Computed values

| Formula | Symmetry | System | Functional | Remark | Result | observed |
|---|---|---|---|---|---|---|
| MnCo5Pt6 | P2/m | - | r2SCAN | - | states at the Fermi level 0.61 per eV per atom | - |
| C9H8AgN5O3S2 | P21 | - | r2SCAN+SOC | - | r2SCAN gap with the coupling 2.81 eV | - |
| LaAu2Al4Ge | P4/nmm | - | r2SCAN | - | colour CIELAB (L*) 75; colour CIELAB (a*) -1; colour CIELAB (b*) -2; colour CIELAB (C*) 2 | - |
| molybdenum(VI) oxide-II | - | Mo-site Ho (Ho(Mo)) | r2SCAN+rVV10 with HSE06 band edges | 4f levels left out | transition level above valence band (+3/+2) 0.68 eV; transition level below conduction band (+3/+2) 2.60 eV; transition level above valence band (0/-1) 1.99 eV; transition level below conduction band (0/-1) 1.30 eV; transition level above valence band (-1/-3) 2.37 eV; transition level below conduction band (-1/-3) 0.91 eV | - |
| Zr4AlPN2 | P-6m2 | - | r2SCAN | - | mean interband ε2 from 800 to 2500 nm 36 | - |
| AlTi2V2S8 | Imm2 | - | r2SCAN | - | elastic constant (C44) 45.7 GPa; elastic constant (C55) 45.0 GPa; elastic constant (C66) 32.3 GPa | - |
| chalcopyrite silver aluminium telluride | - | - | HSE06 | - | calculated band gap 2.06 eV | band gap = 2.27 eV (300 K, room-temperature measurement quoted from Tell et al.) |
| NiRhAs | P4/nmm | - | r2SCAN | - | plasma frequency 3.32 eV; rms Fermi velocity 6.43 ×10⁵ m/s; resistivity times mean free path 29.3 ×10⁻¹⁶ Ω m²; lowest plasma frequency 2.89 eV; highest plasma frequency 3.52 eV; resistivity times mean free path along best axis 26.2 ×10⁻¹⁶ Ω m² | - |
| C16H13N3S2 | P21 | - | r2SCAN+rVV10 | - | energy above hull 204 meV/atom; cohesive energy 5.11 eV/atom; density 1.51 g/cm³ | - |
| Y3Mg2TiS8 | R-3m | - | r2SCAN | - | energy above hull 47 meV/atom; cohesive energy 5.17 eV/atom; density 3.13 g/cm³ | - |
| La2BiAs3 | Imm2 | - | r2SCAN+rVV10 | - | energy above hull 41 meV/atom; cohesive energy 4.56 eV/atom; density 6.79 g/cm³; formation energy with spin-orbit coupling -1.169 eV/atom | - |
| SrAu4Sn | F-43m | - | r2SCAN | - | shear modulus 23.5 GPa; Young's modulus 65.0 GPa; Poisson ratio 0.38; density 12.8 g/cm³; hydrostatic bulk modulus 92.9 GPa; universal anisotropy index 0.39 | - |
| TaWMo2As4 | Amm2 | - | WC | - | density of states within about 0.2 eV of the Fermi level 0.421 states/eV per atom | - |
| Au3In | Pmmn | 6 GPa | PET-OMAD-S (machine-learned potential) | - | volume 17.1 Å³ per atom | Au3In (Pmmn) at ambient pressure: volume = 17.98 Å³/atom (diffraction) |
| Cd2NiTeO6 | P21/c | - | r2SCAN+U | - | nearest neighbours (Te–O) 1.93 Å; nearest neighbours (Ni–O) 2.06 Å; nearest neighbours (Cd–O) 2.24 Å | - |
| amorphous 7.3Bi2O3·4.5Al2O3·88.3TeO2 | - | - | r2SCAN+rVV10 | a learned potential made the glass | density 5.819 g/cm³; Young's modulus 44.662 GPa; mean coordination of the cations 4.274; mean bond length 2.014 Å; formation energy -1.277 eV/atom | - |